{"compound": "BiSe2Cl4", "space_group": "P-1, No. 2", "method": "HSE06+D3", "volume [Å³ per atom]": 31.2}
{"compound": "ErBi2O4Cl", "space_group": "P4/mmm, No. 123", "system": "S dopant on a Cl site, at the allowed chemical potentials that minimize its formation energy", "method": "r²SCAN with HSE06 band edges", "remark": "further charges may be stable", "formation energy with Fermi level in mid gap [eV]": 0.81}
{"compound": "SrPdPtSn", "space_group": "R3m", "method": "r²SCAN", "remark": "metallic, and in good metals electrons carry most of the heat", "bulk over shear modulus": 2.34, "longitudinal sound speed [km/s]": 3.47, "transverse sound speed [km/s]": 1.81, "mean sound speed [km/s]": 2.03, "Debye temperature [K]": 209, "minimum lattice thermal conductivity [W/(m K)]": 0.47}
{"compound": "Ba8Be24O31 (barium beryllium oxide)", "space_group": "P-6, No. 174", "method": "r²SCAN", "shear modulus [GPa]": 79, "Young's modulus [GPa]": 198}
{"compound": "V2Pt9In intermetallic", "space_group": "P4/mmm, No. 123", "method": "r²SCAN", "states at the Fermi level [per eV per atom]": 0.58}
{"compound": "CaZnPb intermetallic", "space_group": "P63/mmc, No. 194", "method": "r²SCAN", "electrons per atom (filled shells, Zn 3d)": 10, "band centre from the Fermi level (filled shells, Zn 3d) [eV]": -8.01, "electrons per atom (filled shells, Pb 6s)": 1.8, "band centre from the Fermi level (filled shells, Pb 6s) [eV]": -9.32, "electrons per atom (filled shells, Pb 6p)": 4.3, "band centre from the Fermi level (filled shells, Pb 6p) [eV]": -2.43}
{"compound": "RaGdF5 (radium gadolinium fluoride)", "space_group": "C2/c, No. 15", "system": "155Gd nuclear gamma resonance (NGR) spectrum", "method": "r²SCAN", "isomer shift against a source in SmPd3 (Gd) [mm/s]": 0.61, "quadrupole coupling (Gd) [mm/s]": 4.11, "field gradient Vzz (Gd) [×10²¹ V/m²]": 9.33, "field gradient's asymmetry (Gd)": 0.98}
{"compound": "Ga4Sb2S9", "space_group": "P-3c1, No. 165", "method": "strained cells' stresses (r²SCAN)", "longitudinal modulus, as AMSET was given it [GPa]": 113}
{"compound": "Sn6TeSe3S2", "space_group": "C2/m, No. 12", "method": "r²SCAN+rVV10", "interband ε2 (3 eV)": 20, "interband ε2 (5 eV)": 7.3}
{"compound": "SrMg2O3 (strontium magnesium oxide)", "space_group": "Immm, No. 71", "method": "HSE06", "computed least direct gap [eV]": 4.98, "computed band gap with spin-orbit coupling [eV]": 4.98}
{"compound": "Cs3TaS2Po2", "space_group": "Fmm2, No. 42", "method": "HSE06", "lowest optical phonon at the zone centre (negative if imaginary) [cm⁻¹]": 28.11}
{"compound": "trigonal SiO2(01-11) on AlF3(10-14)", "method": "r²SCAN+rVV10", "shortest distance across [Å]": 1.59}
{"compound": "Fe5Al intermetallic", "space_group": "P4/mmm, No. 123", "method": "r²SCAN", "net magnetic moment [μB per atom]": 2.11}
{"compound": "Ga3AlN2As2", "space_group": "Cm, No. 8", "method": "r²SCAN+SOC", "density of states within about 0.2 eV of the Fermi level [states/eV per atom]": 0.099}
{"compound": "Gd2Mo2C3", "space_group": "C2/m", "method": "r²SCAN", "volume [Å³ per atom]": 15.1, "observed": "volume = 15.07 Å³/atom (293 K, diffraction)"}
{"compound": "HfS2/WSTe van der Waals heterostructure", "method": "r²SCAN+rVV10 with HSE06 band edges", "remark": "unreliable, as it has next to no gap", "electron barrier from the lower sheet into the upper [eV]": -1.33}
{"compound": "Li7TaO6 (lithium tantalum oxide)", "space_group": "R3, No. 146", "system": "H in an interstitial position", "method": "r²SCAN with HSE06 band edges", "transition level above valence band (+1/-1) [eV]": 4.31, "transition level below conduction band (+1/-1) [eV]": 1.78}
{"compound": "Hf9W4Ni intermetallic", "space_group": "P63/mmc, No. 194", "method": "r²SCAN", "bulk modulus [GPa]": 154}
{"compound": "Pd7SbP2", "space_group": "I4/mmm, No. 139", "method": "r²SCAN", "electrons per atom (filled shells, Pd 4d)": 9.2, "band centre from the Fermi level (filled shells, Pd 4d) [eV]": -3.52, "electrons per atom (filled shells, Sb 5s)": 1.6, "band centre from the Fermi level (filled shells, Sb 5s) [eV]": -10.01, "electrons per atom (filled shells, Sb 5p)": 3.3, "band centre from the Fermi level (filled shells, Sb 5p) [eV]": -4.52}
{"compound": "InAlTe3 (indium aluminum telluride)", "space_group": "P21/c, No. 14", "method": "r²SCAN+rVV10", "mean electron effective mass [electron masses]": 0.53}
{"compound": "GdRh2B2C", "space_group": "I4/mmm, No. 139", "method": "r²SCAN", "net magnetic moment [μB per atom]": 1.16}
{"compound": "LaMgPdSi2 (lanthanum magnesium palladium silicide)", "space_group": "I-4m2, No. 119", "method": "r²SCAN", "plasma frequency [eV]": 3.90, "rms Fermi velocity [×10⁵ m/s]": 6.63, "resistivity times mean free path [×10⁻¹⁶ Ω m²]": 22.0, "lowest plasma frequency [eV]": 3.51, "highest plasma frequency [eV]": 4.09, "resistivity times mean free path along best axis [×10⁻¹⁶ Ω m²]": 21.4}
{"compound": "La2AgAuZn4 intermetallic", "space_group": "Amm2, No. 38", "method": "r²SCAN", "resistivity times mean free path along worst axis [×10⁻¹⁶ Ω m²]": 19.0}
{"compound": "Ba4HfRu3O12", "space_group": "R-3m", "method": "r²SCAN", "hole mass (in the ab plane) [m_e]": 9.3, "hole mass (along c) [m_e]": 6.5}